Formula; Symmetry; Case; observed; Method; Result
Mn4CrO8; C2/m; -; -; r2SCAN+U shifted to the HSE06 gap; "refractive index at 589 nm for light polarized at 54° to a 2.26; refractive index at 589 nm at 21° to the c axis 2.72; real part of the refractive index for E ∥ b at 589 nm 2.97"
Rb3Sr2US6; C2/m; -; -; r2SCAN+rVV10; "energy separation to the next valence band of the same spin 0.56 eV; absolute energy difference between the majority- and minority-spin VBMs 0.62 eV"
Zr2Fe2Ir2GaAl; P-4m2; -; -; r²SCAN; "critical temperature for antiferromagnetic order 601 K; mean-field transition temperature T_MF 729 K; paramagnetic Curie–Weiss temperature -480 K; spin-wave bandwidth 234 meV; spin-wave velocity along the fastest direction 71 km s⁻¹"
MgZnSn2As4; I-4; Li on Mg's site, in the growth that favours it most; -; r2SCAN+rVV10 with HSE06 band edges; formation energy for E_F in the middle of the band gap 0.50 eV
La2IrGe3; Pmm2; -; -; r²SCAN; "5d orbital population per La atom (occupied states) 2.0; centroid of the occupied La 5d PDOS (E_F = 0) -2.48 eV; 4f orbital population per La atom (occupied states) 0.2; centroid of the occupied La 4f PDOS (E_F = 0) -1.66 eV; 5d orbital population per Ir atom (occupied states) 8.1; centroid of the occupied Ir 5d PDOS (E_F = 0) -2.57 eV"
Al2SnOCl6; P21/c; -; -; r2SCAN+rVV10; stiffness matrix element C46 -0.5 GPa
Ir3Ga; Imm2; -; -; r²SCAN; "mean Bader atomic volume of iridium 15.6 Å³; mean Bader atomic volume of gallium 9.9 Å³"
ScCd3InO6; R3m; -; -; HSE06; "calculated largest E_g near the Fermi energy 1.741 eV; calculated energy of the lowest unoccupied state relative to the highest occupied state 1.741 eV"
stannite Ag2CdGeSe4; I-42m; -; -; MACE-MPA-0 (machine-learned potential); formation energy from the elements -0.3 eV atom⁻¹
Y3Fe7B2; R-3m; -; -; r²SCAN; magnetic moment per atom 0.0 Bohr magnetons per atom
Ti4NiC2; Cmcm; -; -; r²SCAN; formation energy from the elements -0.7 eV atom⁻¹
C20H14SSe; P-1; -; -; r2SCAN+rVV10; "2p orbital population per C atom (occupied states) 3.1; 1s orbital population per H atom (occupied states) 0.7; H 1s-band center vs. VBM (occupied states) -5.68 eV; 4p orbital population per Se atom (occupied states) 4.0; Se 4p-band center vs. VBM (occupied states) -2.10 eV; 3p orbital population per S atom (occupied states) 4.3"
SnSe; P21/m; -; SnSe (Fm-3m): volume 27.27 Å³/atom (diffraction); r²SCAN; mean atomic volume 28 Å³/atom
CuGaSe2; P3m1; -; CuGaSe2 (chalcopyrite, I-42d): band gap 1.68 eV (300 K); HSEsol; calculated energy band gap 0.0 eV
Hf3Fe2Cu; P4/mmm; -; -; r²SCAN; "shortest Hf–Fe bond length 2.69 Å; shortest Hf–Cu bond length 2.81 Å"
MgCdZn2Se4; Cm; (010) slab, 10.3 Å film; -; HSE06; "average nearest-neighbor distance 2.472 Å; geometric slab thickness excluding atomic radii 8.745 Å; minimum interatomic distance 2.389 Å"